We ran MS2 on ScYAl2N4 (P4mm) and found that its formation energy per atom is -1.41 eV per atom.
We ran r2SCAN+rVV10 on Hf$_{2}$N$_{2}$Se (Immm) and found that its formation energy per atom is -1.91 eV per atom.
We ran r²SCAN on LiTbS$_{2}$ (lithium terbium sulfide) (R$\bar{3}$m) and found that its formation energy per atom is -2.13 eV per atom.
When BaRu$_{2}$Sb$_{2}$ (barium ruthenium antimonide) (P4/nmm) is calculated with GGA-PBE, the formation energy per atom is -0.32 eV per atom.
When LiBi(CO$_{3}$)$_{2}$ (R$\bar{3}$) is calculated with r²SCAN, the formation energy per atom is -1.61 eV per atom.
We ran r²SCAN on Ca$_{2}$ThMn$_{4}$Ge$_{4}$ (calcium thorium manganese germanide) (I4/mmm) and found that its formation energy per atom is -0.60 eV per atom.
When Th3P4-type Th$_{3}$As$_{4}$ is calculated with r²SCAN, the formation energy per atom is -1.56 eV per atom.
We ran HSE06 on Na$_{2}$ZrF$_{6}$ (sodium zirconium fluoride) (Fm$\bar{3}$m) and found that its formation energy per atom is -3.30 eV per atom.
We ran GGA-PBE on Ga$_{2}$AlBN$_{4}$ (P$\bar{4}$2m) (remark: doubtful: it includes the strain energy of another functional's geometry) and found that its formation energy per atom is -0.82 eV per atom.
We ran r²SCAN on ordered AuGa$_{0.5}$Al$_{1.5}$ (P$\bar{4}$m2) and found that its formation energy per atom is -0.41 eV per atom.
When LiGaGe (lithium gallium germanide) (P6$_{3}$mc) is calculated with r²SCAN, the formation energy per atom is -0.32 eV per atom.
We ran GGA-PBE on intermetallic LuIr$_{2}$ (I4/mmm) and found that its formation energy per atom is -0.16 eV per atom.
We ran PET-OMAD-S+D3(BJ) (machine-learned potential) on willemite-II Si$_{3}$N$_{4}$ and found that its formation energy per atom is -1.27 eV per atom. Measurements on Si3N4 (P63) find a formation enthalpy of -828 kJ/mol (powder, 298.15 K, fluorine combustion calorimetry).
When NdC4SeI (P-3m1, #164) is calculated with r2SCAN+rVV10, the formation energy per atom is -0.81 eV per atom.
When AgCrS$_{2}$ (silver chromium sulfide) (R3m) is calculated with r²SCAN, the formation energy per atom is -0.73 eV per atom.
We ran PET-OMat-S (machine-learned potential) on TiNiGe half-Heusler and found that its formation energy per atom is -0.67 eV per atom.
When RbLaCu$_{2}$O$_{4}$ (rubidium lanthanum copper oxide) (P4/mmm) is calculated with r²SCAN, the formation energy per atom is -1.81 eV per atom.
We ran r²SCAN on intermetallic Ni$_{9}$Ga$_{7}$ (I4/mmm) and found that its formation energy per atom is -0.36 eV per atom.
When K$_{2}$OsO$_{2}$(OH)$_{4}$ (I4/m) is calculated with r2SCAN+rVV10, the formation energy per atom is -1.40 eV per atom.
When Sr$_{2}$Cd$_{2}$P$_{2}$Te (R$\bar{3}$m) is calculated with r2SCAN+rVV10, the formation energy per atom is -1.10 eV per atom.
We ran r²SCAN on Mn2FeGe (Cmcm) and found that its formation energy per atom is -0.10 eV per atom.
We ran r²SCAN on CaAuAsO$_{4}$ (Cmcm) and found that its formation energy per atom is -1.66 eV per atom.
We ran GGA-PBE on rocksalt MgSe (Fm$\bar{3}$m) and found that its formation energy per atom is -1.24 eV per atom. Experiment gives it a formation enthalpy of -272 kJ/mol (NaCl type (B1), 298 K).
We ran r2SCAN+D4 on HgBr (I4/mmm) and found that its formation energy per atom is -0.51 eV per atom. Measurements on HgBr (I4/mmm) find a formation enthalpy of -206.9 kJ/mol for Hg2Br2 (298 K).
When C$_{5}$H$_{2}$N$_{3}$Cl (Pmm2) is calculated with r2SCAN+D4, the formation energy per atom is 0.35 eV per atom.
We ran r2SCAN+rVV10 on LiAgI2 (R-3m) and found that its formation energy per atom is -0.80 eV per atom.
When anatase (TiO$_{2}$) is calculated with revTPSS, the formation energy per atom is -3.04 eV per atom. In experiments on it, the formation enthalpy is -941.4 kJ/mol (anatase, 298 K).
We ran PET-OMAD-S (machine-learned potential) on ordered Hf$_{0.25}$Zr$_{0.75}$N (Pm$\bar{3}$m) and found that its formation energy per atom is -1.97 eV per atom.
We ran r²SCAN on CsAlSiO$_{4}$ (F$\bar{4}$3m) and found that its formation energy per atom is -2.99 eV per atom.
We ran r2SCAN+U on LaMn3Cr4O12 (Im-3) and found that its formation energy per atom is -2.48 eV per atom.
When Ta4NiBe (I422) is calculated with r²SCAN, the formation energy per atom is -0.20 eV per atom.
We ran GGA-PBEsol on Li$_{4}$Zn$_{4}$P$_{3}$N (P$\bar{4}$3m) and found that its formation energy per atom is -0.44 eV per atom.